Compound; Symmetry; System; Method; Remark; Result; measured
C₁₂H₈FeN₁₀; No. 12; -; r2SCAN+SOC; -; "intrinsic Seebeck coefficient along the direction of highest electrical conductivity at 900 K 948 uV/K; Seebeck coefficient α without doping (second most conductive axis, T = 900 K) -897 uV/K; intrinsic Seebeck coefficient along the least conductive principal axis at 900 K -571 uV/K"; -
Ni1 Si1; No. 59; -; PBEsol+SOC; -; electronic DOS in a window of about ±0.4 eV centered on the Fermi energy 0.281 states/eV per atom; -
B2 Ba1 Cd1 O5; No. 5; -; r2SCAN shifted to the HSE06 gap; -; "long-wavelength refractive index 1.71; electronic dielectric constant 2.92; 589 nm refractive index 1.73; optical birefringence (λ → ∞) 0.059; optical birefringence at 589 nm 0.062; Abbe number Vd 51"; -
Ba1 P2 Zr1; No. 166; -; rev-vdW-DF2; -; "electronic DOS in a window of about ±0.2 eV centered on the Fermi energy 0.175 states/eV per atom; average Fermi velocity 5.385 10⁵ m/s"; -
CdSnP₂ chalcopyrite; -; [110], [001] shear strain component = +3%; DFT-PBEsol; -; frequency of the lowest Γ-point optical mode (negative values denote imaginary frequencies) 56.07 cm-1; -
Cl5 Np1 Sn1; No. 11; -; r2SCAN+rVV10; -; "nearest-neighbour Np–Cl distance 2.67 Å; nearest-neighbour Sn–Cl distance 2.68 Å"; -
SrLa5Al5MoO18; P4mm; -; DFT-HSE06; -; computed band gap 0.0 eV; -
Ag2Zn2AlGaSe6; P1; -1.5% uniaxial strain along [010]; DFT-PBEsol; -; "strain energy 1.027 meV per atom; uniaxial stress (+ tensile, − compressive) -0.922 GPa"; -
Cl1 O4 Ru1 Tl1; No. 12; -; r2SCAN+rVV10 shifted to the HSE06 gap; -; "computed blueshift of the absorption onset from the bandgap 0.14 eV; absorption threshold for vertical transitions at α = 10 μm⁻¹ 1.91 eV; limiting efficiency of a 0.5-micrometre-thick solar cell based on the direct absorption spectrum 28.4 %"; -
Al6 As1 P5; No. 21; -; DFT-PBEsol; -; "hole conductivity effective mass (directional harmonic mean) 0.324 m_0; arithmetic mean of the Voigt and Reuss shear moduli 44.64 GPa; Hill Young's modulus EH 113.8 GPa; ν (Hill average) 0.275; empirical Vickers hardness estimate 6.741 GPa"; -
Ag3 F6 Fr1; No. 1; -; DFT-HSE06; -; "highest Ag on-site moment magnitude within atom-centered spheres 0.57 Bohr magnetons; highest F on-site moment magnitude within atom-centered spheres 0.11 Bohr magnetons"; -
Ag1 Ga1 Se1 Te1; No. 24; point defect P_Te, sublattice concentration 1/8; DFT-PBEsol; -; "computed largest energy gap near the Fermi level 0.270 eV; computed E_LUMO − E_HOMO 0.000 eV"; -
Ni3 Zr1; No. 69; -; PET-OMat-S (machine-learned potential); -; cell volume per atom 13 Å3/atom; Ni3 Zr1 (P63/mmc): volume 13.13 Å³/atom (diffraction)
Li1 Nb1 O2; No. 160; (112̄0) slab, 10.1 Å thick; MACE-MPA-0 (machine-learned potential); -; surface energy per unit area 1.5 J/m^2; -
Al1 Ir1 Ti1 Zn1; No. 216; -; r2SCAN+SOC; The undoped crystal's own electrons and holes change the coefficient by 10 μV/K or more up to 10¹⁹ per cm³ at 600 K and up to 10²⁰ at 900 K, and the second set's often at heavier doping and lower temperature too. Those values hang on the gap, and on giving electrons and holes the same relaxation time. HSE06 gives these bands a gap of 0.71 eV; "S_undoped(300 K) with DOS scattering 349 uV/K; S_undoped(600 K) with DOS scattering 127 uV/K; S_undoped(900 K) with DOS scattering 54 uV/K"; -
C₄H₁₂Cl₄N₂Pt; No. 64; -; r2SCAN+rVV10; -; "B/G 3.12; longitudinal wave speed cL 3.15 km/s; shear wave velocity 1.49 km/s; mean acoustic wave velocity 1.68 km/s; Debye temperature 223 K; minimum lattice contribution to the thermal conductivity 0.68 W m-1 K-1"; -
Ni1 O6 Sn1 Ta1; No. 102; -; r2SCAN+U shifted to the HSE06 gap; -; "computed blueshift of the absorption onset from the bandgap 0.01 eV; absorption threshold for vertical transitions at α = 10 μm⁻¹ 1.75 eV; α at 589 nm (direct transitions only) 29 per μm; limiting efficiency of a 0.5-micrometre-thick solar cell based on the direct absorption spectrum 28.4 %"; -
Fe5 Ir1; No. 65; -; DFT-r2SCAN; -; "iron 3d density of states at the Fermi energy per eV per iron atom 0.51; iridium 5d density of states at the Fermi energy per eV per iridium atom 0.35"; -
Ir3 Y5; No. 130; inner-shell 3d electrons of Y atoms, reference: yttrium, in space group 194; DFT-r2SCAN; -; "binding energy relative to the Fermi level 155.90 eV; XPS chemical shift 0.10 eV; initial-state contribution to the core-level shift -0.25 eV; screening contribution to ΔEB 0.35 eV"; -
Al1 Cs1 Te2; No. 140; -; r2SCAN+rVV10; -; "ρ 4.72 g/cm3; decomposition energy ΔEd (compound minus competing phases) 20 meV per atom; cohesive energy Ec 3.36 eV/atom"; -
Ge4 Pt3 Ru1 Sr2; No. 115; -; DFT-r2SCAN; -; "avg. Bader charge (Sr) 1.42 e; avg. Bader charge (Ru) -0.37 e; avg. Bader charge (Pt) -1.15 e; avg. Bader charge (Ge) 0.25 e"; -
interface of In₀.₁₈₇₅Ga₀.₈₁₂₅P₀.₆₂₅Sb₀.₃₇₅ with Ge on GaAs(110); -; -; HSE06+SOC; this method failed a lab check: barrier for electrons; conduction band offset Ec(Ge) − Ec(In₀.₁₈₇₅Ga₀.₈₁₂₅P₀.₆₂₅Sb₀.₃₇₅) -0.141 eV; -
Rb2 Se4 Sr1 Th1; No. 10; -; r2SCAN+rVV10 shifted to the HSE06 gap; -; "absorption threshold for vertical transitions at α = 1 μm⁻¹ 3.43 eV; computed blueshift of the absorption onset from the bandgap 0.68 eV; absorption threshold for vertical transitions at α = 10 μm⁻¹ 3.67 eV; α at 589 nm (direct transitions only) 0.00 per μm; limiting efficiency of a 0.5-micrometre-thick solar cell based on the direct absorption spectrum 2.3 %"; -
Ag1 Br6 Cs2 Fe1; No. 225; -; r2SCAN+U+rVV10; -; "nearest-neighbour Fe–Br distance 2.57 Å; nearest-neighbour Ag–Br distance 2.79 Å; nearest-neighbour Cs–Br distance 3.79 Å"; -
Cd1 Cl1 H1 O1; No. 160; -; r2SCAN+rVV10; -; E_f -1.3 eV/atom; Cd1 Cl1 H1 O1 (P63mc): formation enthalpy -498 kJ/mol (powder, 298 K, observed value from the National Bureau of Standards thermochemical tables)
Hf1 N4 Y4; No. 87; -; DFT-r2SCAN; -; "modulus of rigidity (G) 88 GPa; Young's modulus E 219 GPa"; -
ScHfN2; R-3m; wavelength: 633, thickness: 10; r2SCAN, for the best-conducting or the mean polarisation; -; lowest plasmon energy (best-conducting or mean polarization) 2.51 eV; -
La6 Pt1 Rh2 Ru1; No. 146; -; DFT-r2SCAN; -; "450 nm reflectance 50 %; 550 nm reflectance 50 %; 633 nm reflectance 50 %; 650 nm reflectance 51 %"; -
As1 Bi1 Sc4 Te2; No. 10; -; DFT-r2SCAN; -; E_f -1.3 eV/atom; -
Ga1 In1 O4 Zn1; No. 160; point defect Ce_Zn; r2SCAN with HSE06 band edges; further charges may be stable; "number of unpaired electrons per defect of charge +2 0.00; number of unpaired electrons per defect of charge +1 1"; -
O20 Rh1 Ru4 Sr10; No. 87; -; DFT-r2SCAN; -; "avg. Bader charge (Sr) 1.60 e; avg. Bader charge (Rh) 1.45 e; avg. Bader charge (Ru) 1.88 e; avg. Bader charge (O) -1.25 e"; -
C1 O1 Zr6; No. 155; -; DFT-r2SCAN; -; cell volume per atom 19 Å3/atom; -